Simulation summary

With HSE, we obtain for HfY2O5 (Cmcm, #63) a κ_lat (a axis, 300 K, HSE06 BTE) of 11.99 W m⁻¹ K⁻¹, a lattice thermal conductivity along the b axis at 300 K from the Boltzmann transport equation with HSE06 of 8.10 W m⁻¹ K⁻¹, a lattice thermal cond. κ_latt ∥ c (T = 300 K, HSE06, Boltzmann eq.) of 12.78 W m⁻¹ K⁻¹, a phonon mean free path at which the normalized cumulative κ_L reaches 0.5 (BTE with HSE06, T = 300 K) of 61.3 nm, a Tr(κ_L)/3 of the isotope-pure crystal at 300 K from the phonon Boltzmann equation with HSE06 of 10.98 W m⁻¹ K⁻¹ and a τ_4ph⁻¹/τ_tot⁻¹ for heat-carrying phonons at T = 300 K (HSE06, Boltzmann equation) of 4.7 %.

With HSE06+D3, we obtain for GdSbTe3 (R3m, #160) (remark: without scattering by spins) a κ_lat (a axis, 300 K, HSE06 BTE) of 3.38 W m⁻¹ K⁻¹, a lattice thermal conductivity along the b axis at 300 K from the Boltzmann transport equation with HSE06 of 3.38 W m⁻¹ K⁻¹, a lattice thermal cond. κ_latt ∥ c (T = 300 K, HSE06, Boltzmann eq.) of 2.11 W m⁻¹ K⁻¹, a largest eigenvalue of the κ_l tensor at 300 K (HSE06 + BTE) of 3.38 W m⁻¹ K⁻¹ and a Tr(κ_L)/3 of the isotope-pure crystal at 300 K from the phonon Boltzmann equation with HSE06 of 2.99 W m⁻¹ K⁻¹.

Calculations on alumotantite (aluminum orthotantalate) with HSE yield a κ_lat (a axis, 300 K, HSE06 BTE) of 13.85 W m⁻¹ K⁻¹, a lattice thermal conductivity along the b axis at 300 K from the Boltzmann transport equation with HSE06 of 6.97 W m⁻¹ K⁻¹, a lattice thermal cond. κ_latt ∥ c (T = 300 K, HSE06, Boltzmann eq.) of 12.47 W m⁻¹ K⁻¹, a phonon mean free path at which the normalized cumulative κ_L reaches 0.5 (BTE with HSE06, T = 300 K) of 45.2 nm, a Tr(κ_L)/3 of the isotope-pure crystal at 300 K from the phonon Boltzmann equation with HSE06 of 11.13 W m⁻¹ K⁻¹ and a τ_4ph⁻¹/τ_tot⁻¹ for heat-carrying phonons at T = 300 K (HSE06, Boltzmann equation) of 4.6 %. When AlTaO4 (C2/m) is measured, the thermal conductivity is 3.9 W/(m K) (polycrystal, 94.5% dense, 298 K, laser flash with DSC heat capacity).